First-principles data

Compound, Space group, Case, measured, Method, Remark, Result
TeSe2, C2, "sheet, N = 3 layers", -, r²SCAN+D3(BJ), -, surface ionization energy 5.26 eV
BaLaReN4, P21/m, -, -, DFT-r2SCAN, -, average electron effective mass 1.20 m0
Ca3In2Si4, C2/m, -, -, DFT-r2SCAN, -, C46 8.1 GPa
In4AlP4Sb, Imm2, -, -, DFT-PBEsol, without LO-TO splitting, maximum zone-center phonon frequency (no LO-TO splitting) 385 1/cm
SrAg4Ga2, Cmmm, -, -, DFT-r2SCAN, -, "ε″ (interband, 3 eV) 5.9; ε″ (interband, 5 eV) 4.8"
TaMn2, P63/mmc, -, -, DFT-r2SCAN, -, Vzz(Ta) -8.16 ×10²¹ V/m²; asymmetry parameter of the electric field gradient at Ta 0.88; absolute value of the nuclear quadrupole coupling constant of tantalum 625 MHz; highest-frequency Ta NQR line 123 MHz
"a-Si:H (45 at.% H, 2.042 g/cm3)", -, -, -, r²SCAN+rVV10, a learned potential made the glass, average Born effective charge of H -0.57 e; average Born effective charge of Si 0.47 e
Ba4Ga4SnSe12, P-421c, -, -, rVV10, -, ΔEf -1.18 eV/atom
Ba5GeSi2, I4/mcm, -, -, DFT-r2SCAN, -, C11 49.7 GPa; C12 16.2 GPa; C13 17.2 GPa; C33 35.8 GPa; C44 15.4 GPa; C66 19.5 GPa
Zn3TeO6, R-3, -, "Zn3TeO6 (C2/c): volume 11.32 Å³/atom (293 K, diffraction)", DFT-r2SCAN, -, volume per atom 11.2 A^3/atom
LiGaAl2O2N2, P21, -, -, "a calculation of effective masses (r²SCAN on HSE06's structure, without spin-orbit coupling)", -, "energy of the lowest opposite-spin conduction state above the conduction band minimum 0.00 eV; energy of the next band above the CBM at the same k-point, relative to the CBM 2.06 eV; smallest energy separation to the next band among states near the valence band maximum 0.04 eV; mh* along the lightest direction 0.49 m0; energy separation between the VBM and the opposite-spin valence band edge 0.00 eV; splitting between the top two valence bands at the VBM 0.13 eV"
LaScNi2, Amm2, -, -, DFT-HSE06, -, ΔEf -0.35 eV/atom
(10-14) LiZr2(AsO4)3 surface, R-3c, "top layer O, then ZrO", -, DFT-r2SCAN, -, outward relaxation of surface O atoms relative to the slab center -0.14 Å
SiH3I, Pmn21, on the lattice of SiH3Br, -, HSE12s, -, calculated Eg 4.68 eV
Mg3ZnO4, Pmmm, electrons, -, r²SCAN + SOC, -, Seebeck coefficient S at room temperature and doping concentration 1e+18 cm⁻³ -354 μV K⁻¹; Seebeck coefficient S at room temperature and doping concentration 1e+19 cm⁻³ -169 μV K⁻¹; Seebeck coefficient S at room temperature and doping concentration 1e+20 cm⁻³ -48 μV K⁻¹
Rb2HgSe2, Ibam, -, -, DFT-HSE06, -, calculated Eg 2.23 eV
BaSrIr2, Amm2, -, -, DFT-r2SCAN, -, C11 181 GPa; C12 30.2 GPa; C13 43.2 GPa; C22 84.9 GPa; C23 38.7 GPa; C33 60.4 GPa
II-Ni4Nb2O9, -, -, -, r²SCAN+U, -, u_rms(O) along a at 298 K 0.074 Å; √⟨u_b²⟩ of O at 298 K 0.071 Å; rms displacement of O along c at 298 K 0.077 Å
C16H16, P21/c, -, -, r²SCAN+rVV10, -, average electron effective mass 2.00 m0
(101) ZrOsSi surface, Pnma, -, -, DFT-r2SCAN, -, WF 3.57 eV
Ni6Zn2CN, P4/mmm, -, -, DFT-r2SCAN, -, "ε″ (interband, 0.5 eV) 82; ε″ (interband, 0.75 eV) 43; ε″ (interband, 1 eV) 19; ε″ (interband, 1.25 eV) 15; ε″ (interband, 1.5 eV) 12; ε″ (interband, 2 eV) 14"
(0001) ilmenite-type ZnSiO3 surface, -, -, -, the study of adsorption in HSE06+D4 (starting from r²SCAN's structures), -, OH adsorption energy (HSE06+D4) 2.23 eV
Ba2Pd4ZnIn3, P-4m2, -, -, DFT-r2SCAN, -, "ε″ (interband, 3 eV) 6.7; ε″ (interband, 5 eV) 3.8"
ZnAlBO4, I-4, -1.6% (001) biaxial strain, -, r²SCAN+D4, -, minimum optical phonon frequency ω_min at the Γ point (imaginary modes negative) 191.5 1/cm; one-third of the trace of the high-frequency dielectric tensor 2.961; directionally averaged long-wavelength refractive index 1.721; refractive index difference ne − no 0.002